Q: What does r2SCAN+rVV10 give for orthorhombic Rb2LiAlAs2 (space group Ibam, No. 72)?
A: The electron density-of-states effective mass is 0.20 m₀, the effective density of states in the conduction band at 300 K is 2.2e+18 per cm³, the CB1–CB2 separation is 0.29 eV, the hole effective mass mp* is 1.9 m₀, the hole DOS effective mass is 3.8 m₀ and the effective density of states at the valence band edge at 300 K is 1.9e+20 per cm³.

Measurements on K3Ta2AsSe11 (Cc) find a volume of 27.78 Å³/atom (diffraction).
Task: estimate the DFT-PBEsol result for K3Ta2AsSe11 (space group Cc).
Answer: volume per atom 27.2 Å³/atom

Q: What does DFT-r2SCAN give for tetragonal YPt2GaAl (space group I-4m2, No. 119)?
A: The stiffness coefficient c11 is 136 GPa, the stiffness coefficient c12 is 132 GPa, the stiffness coefficient c13 is 129 GPa, the stiffness coefficient c33 is 185 GPa, the stiffness coefficient c44 is 40.1 GPa and the stiffness coefficient c66 is 39.7 GPa.

Q: What does DFT-r2SCAN give for orthorhombic Zr2AlN (space group Cmcm, No. 63)?
A: The volume per atom is 15.9 Å³/atom.

Q: What does DFT-PBEsol give for the monoclinic Zr2CoP (012) surface (space group P21/m, No. 11) (without spin polarization)?
A: The γ_surf is 1.75 J m-2.

Q: What does DFT-r2SCAN give for orthorhombic BaPtIn2 (space group Cmcm, No. 63)?
A: The bulk modulus is 51 GPa.

Task: estimate the DFT-PBEsol result for cubic Zn7Al (space group Fm-3m, No. 225).
Answer: theoretical energy band gap 0.00 eV

Q: What does r2SCAN+rVV10 give for the As_Sn defect (site 2 of 2) in rhombohedral Sn3Te4 (space group R-3m, No. 166) (site fraction 1/12)?
A: The near-Fermi-level density of states (DOS, window half-width ≈ 0.4 eV) is 0.455 states/eV per atom.

Task: estimate the TM result for trigonal Ce2Au2SiGe (space group P3m1, No. 156) (1/1 SL).
Answer: near-Fermi-level density of states (DOS, window half-width ≈ 0.4 eV) 1.534 states/eV per atom, spin polarization P close to the Fermi level 68.02 % and largest single-site spin moment (m_max) 0.873 μ_B

Q: What does r2SCAN+rVV10 give for monoclinic Ag2HgSiSeS3 (space group Cm, No. 8)?
A: The formation energy from the elements is -0.38 eV per atom.

Experimentally, VSe2 (1T trigonal, P-3m1) has a bulk modulus of 46.5 GPa (300 K, high-pressure powder x-ray diffraction).
Task: estimate the r2SCAN+rVV10 result for hexagonal VSe2 (vanadium diselenide) (space group P63/mmc, No. 194) (without spin polarization).
Answer: bulk modulus 45 GPa

Q: What does r2SCAN+rVV10 give for trigonal Rb2NaRhCl6 (space group P-3m1, No. 164)?
A: The root-mean-square displacement of Rb along one axis at 0 K is 0.059 angstrom, the root-mean-square displacement of Na along one axis at 0 K is 0.071 angstrom, the root-mean-square displacement of Rh along one axis at 0 K is 0.040 angstrom and the root-mean-square displacement of Cl along one axis at 0 K is 0.062 angstrom.

Q: What does Boltzmann equation in PET-MAD, on a structure that the potential relaxed and DFT didn't give for orthorhombic CsNaHgTe2 (space group Pnma, No. 62) (temperature: 300)?
A: The mean frequency-normalised phonon linewidth at 300 K from MLIP-based Boltzmann transport is 9.91 %.

Task: estimate the DFT-r2SCAN result for BaRuTeO6 (space group P312).
Answer: antiferromagnetic-to-paramagnetic transition temperature 49 K, mean-field critical temperature 75 K, paramagnetic Curie temperature θp 67 K, spin-wave bandwidth 29 meV, max. magnon speed 2.5 km/s and velocity of the slowest spin waves 0.85 km/s

Task: estimate the DFT-r2SCAN result for tetragonal Ni12GaAs3 (space group P4/mmm, No. 123).
Answer: unscreened Drude plasma energy 2.69 eV, minimum unscreened plasma energy over polarizations 2.10 eV, lowest plasmon energy ħω_pl 18.52 eV, plasmonic quality factor −ε1/ε2 at 633 nm 0.61, solar absorptance of an opaque sample 36 % and light transmittance τv of a 10 nm layer 21 %

In experiments on RuTe2 (Pnnm), a = 5.292, b = 6.404, c = 4.012 Å (on the paper's own axes). In experiments on RuTe2 (pyrite, Pa-3), the density is 9.066 g/cm³.
Q: What does DFT-HSE06 give for marcasite-type ruthenium ditelluride?
A: The cell length a is 5.268 angstrom, the lattice parameter b is 6.387 angstrom, the unit-cell edge length c is 4.019 angstrom, the crystallographic density Dx is 8.749 g/cm^3 and the mean distance to the closest neighbouring atom is 2.619 angstrom.